* CsLiMoO4 (F-43m): PBE mass density 3.22 g/cm^3, energy above the convex hull of competing phases -26 meV per atom, cohesion energy 5.22 eV atom⁻¹
* Li₃BaCd₂P₃ (R3m, no. 160): r²SCAN+rVV10 mass density 4.34 g/cm^3, energy above the convex hull of competing phases 32 meV per atom, cohesion energy 3.01 eV atom⁻¹
* vacancy-ordered double perovskite Rb2WCl6 (Fm-3m): r2SCAN mass density 3.823 g/cm^3, average distance from each atom to its closest neighbor 2.629 Å, unit-cell parameter a 9.953 Å, ⟨d⟩ from the Rb site to its 12 NNs 3.521 Å [lab value: a = 9.957 Å (293 K, diffraction)]
* PbSiSe₃ (P2₁/c, no. 14): r²SCAN+rVV10 mass density 5.62 g/cm^3, energy above the convex hull of competing phases 22 meV per atom, cohesion energy 3.76 eV atom⁻¹
* PdSnBi (F-43m): r2SCAN mass density 9.73 g/cm^3, cohesion energy 3.43 eV atom⁻¹, N(EF) 0.632 per eV per atom
* AlSiO2(PO4) (I222): r2SCAN mass density 1.78 g/cm^3, energy above the convex hull of competing phases 70 meV per atom, cohesion energy 6.03 eV atom⁻¹
* Nb₇Mo₂Pd (R3̄m, no. 166): rev-vdW-DF2 mass density 9.27 g/cm^3, N(EF) 0.88 per eV per atom
* Nb₄O₅Cl₈ (P2, no. 3): r²SCAN+rVV10 mass density 3.24 g/cm^3, cohesion energy 5.21 eV atom⁻¹
* LiPt₅ (P6/mmm, no. 191): PBEsol mass density 15.76 g/cm^3, average distance from each atom to its closest neighbor 2.696 Å, unit-cell parameter a 5.229 Å, c-axis length 4.371 Å, ⟨d⟩ from the Li site to its 18 NNs 3.278 Å
* MgIrGe (Pnma, no. 62): r2SCAN mass density 9.81 g/cm^3, cohesion energy 4.77 eV atom⁻¹, N(EF) 0.36 per eV per atom
* KMn4AsSe3 (Cmcm): r²SCAN+rVV10 mass density 4.48 g/cm^3, energy above the convex hull of competing phases 31 meV per atom, cohesion energy 3.76 eV atom⁻¹
* Mn₃V₂O₈ (C2/m, no. 12): r2SCAN mass density 4.77 g/cm^3, cohesion energy 5.53 eV atom⁻¹
* Ca₂SbO₃(OH)₃ (P6₃cm, no. 185): r2SCAN mass density 3.51 g/cm^3, energy above the convex hull of competing phases 38 meV per atom, cohesion energy 4.58 eV atom⁻¹
* TaMo₂ (Fmmm, no. 69): PBEsol mass density 12.88 g/cm^3, average distance from each atom to its closest neighbor 2.703 Å, unit-cell parameter a 3.172 Å, b-axis lattice constant 4.541 Å, c-axis length 13.34 Å, ⟨d⟩ from the Mo site to its 8 NNs 2.743 Å
* TiRuAl (I4mm, no. 107): PBEsol mass density 6.740 g/cm^3, average distance from each atom to its closest neighbor 2.598 Å, unit-cell parameter a 3.091 Å, c-axis length 9.073 Å, ⟨d⟩ from the Ru site to its 12 NNs 2.766 Å
* LiTiVO4 (Pmn21): r²SCAN+U mass density 3.96 g/cm^3, energy above the convex hull of competing phases 23 meV per atom
* alpha-ZrNCl: vdW-DF-cx mass density 3.88 g/cm^3, energy above the convex hull of competing phases 64 meV per atom
* Te₄O₁₁F₂ (C2/c, no. 15): r2SCAN mass density 6.08 g/cm^3, energy above the convex hull of competing phases 15 meV per atom, cohesion energy 3.56 eV atom⁻¹
* CsPO₃ (P2₁, no. 4): r2SCAN mass density 3.54 g/cm^3, energy above the convex hull of competing phases 18 meV per atom, cohesion energy 4.95 eV atom⁻¹
* NaAg₂ (Fd3̄m, no. 227), under biaxial strain of +1.5% in the (001) plane: PBEsol mass density 6.460 g/cm^3, average distance from each atom to its closest neighbor 2.925 Å, smallest first-neighbour distance of sodium 3.223 Å, longest center-to-vertex distance in the Na coordination polyhedron 3.417 Å, strain perpendicular to the (001) plane -1.543 %
* Y₂SnCl₂ (P3̄m1, no. 164): r²SCAN+rVV10 mass density 4.37 g/cm^3, energy above the convex hull of competing phases 80 meV per atom, cohesion energy 4.75 eV atom⁻¹, N(EF) 0.12 per eV per atom
* LiAuO₂ (C2/m, no. 12): r²SCAN+rVV10 mass density 8.89 g/cm^3, energy above the convex hull of competing phases 79 meV per atom, cohesion energy 3.75 eV atom⁻¹
* A15 Zr3Sn (Pm-3n): PBE mass density 7.27 g/cm^3, energy above the convex hull of competing phases 15 meV per atom, cohesion energy 5.80 eV atom⁻¹, N(EF) 1.59 per eV per atom
* Ca₂AlSi₂ (P4/mbm, no. 127): r2SCAN mass density 2.52 g/cm^3, cohesion energy 3.87 eV atom⁻¹, N(EF) 0.418 per eV per atom
* La₉Co (P3̄m1, no. 164): r2SCAN mass density 5.95 g/cm^3, cohesion energy 4.03 eV atom⁻¹, N(EF) 0.87 per eV per atom
* UW₄C₄ (I4/m, no. 87): r2SCAN mass density 15.32 g/cm^3, energy above the convex hull of competing phases 83 meV per atom, cohesion energy 7.70 eV atom⁻¹, N(EF) 0.49 per eV per atom
* NaSi2BO6 (P1): r2SCAN mass density 2.64 g/cm^3, energy above the convex hull of competing phases 20 meV per atom, cohesion energy 6.16 eV atom⁻¹
* LaBi₂O₄Cl (P4/mmm, no. 123): r²SCAN+rVV10 mass density 7.76 g/cm^3, energy above the convex hull of competing phases -45 meV per atom, cohesion energy 5.00 eV atom⁻¹
* K3BiSe3 (R3m): PBE mass density 3.33 g/cm^3, cohesion energy 2.75 eV atom⁻¹
* Ag₆Si₂O₇ (P2/c, no. 13): r2SCAN mass density 6.72 g/cm^3, energy above the convex hull of competing phases 19 meV per atom, cohesion energy 4.38 eV atom⁻¹ [lab value: density 6.58 g/cm³ (monoclinic, single crystal)]
* KFeF4 (Cmcm): PBE mass density 2.95 g/cm^3, energy above the convex hull of competing phases -24 meV per atom, cohesion energy 4.21 eV atom⁻¹
* Cs₂LaInCl₆ (Fm3̄m, no. 225): r2SCAN mass density 3.12 g/cm^3, energy above the convex hull of competing phases 70 meV per atom, cohesion energy 3.74 eV atom⁻¹